DFT results

## NdNbO4 in C2/c
PBEsol, quasi-harmonic to first order, at constant pressure, with the electrons' part, if any results
heat capacity at constant pressure at 300 K by PBEsol: 118.2 J/(mol K)

## Ba (barium) in Fm-3m
DFT-PBEsol results
mean linear thermal expansion coefficient at 300 K: 17.04 10⁻⁶/K
mean Grüneisen parameter at 300 K: 0.584
heat capacity at constant pressure at 300 K: 26.22 J/(mol K)
entropy at 298.15 K: 62.77 J/(mol K)
experimental value: Ba (Im-3m): linear thermal expansion coefficient 18.5 10⁻⁶/K, Grüneisen parameter 0.9 (298 K, approximate), heat capacity 28.1 J/(mol K) (298.15 K, evaluated compilation); Ba (bcc, Im-3m): standard entropy 62.8 J/(mol K) (298 K)

## ε-titanium hydride (TiH2) in I4/mmm, under 3 GPa pressure
PET-OMAD-S (machine-learned potential) results
lowest optical phonon at the zone centre (negative if imaginary): 1178 cm⁻¹
mean linear thermal expansion coefficient at 300 K: 6.826 10⁻⁶/K
mean Grüneisen parameter at 300 K: 1.488
heat capacity at constant pressure at 300 K: 27.120 J/(mol K)
entropy at 298.15 K: 27.051 J/(mol K)
experimental value: TiH2 (Fm-3m) at ambient pressure: linear thermal expansion coefficient 12.53 10⁻⁶/K (powder, 303 to 673 K, in-situ EXAFS); TiH2 (I4/mmm) at ambient pressure: heat capacity 30.12 J/(mol K) (295 K, quoted literature value), standard entropy 29.7 J/(mol K) (298.15 K)

## β-lithium metatitanate (Li2TiO3) in C2/c
r²SCAN+U, harmonic results
ratio of the lowest phonon gap's upper edge to its lower (1 if there is no gap) by r2SCAN+U: 1
zero-point energy by r2SCAN+U: 72.0 meV per atom
vibrational entropy at 298 K by r2SCAN+U: 92.4 J/(mol K)
experimental value: standard entropy 91.8 J/(mol K) (298.15 K)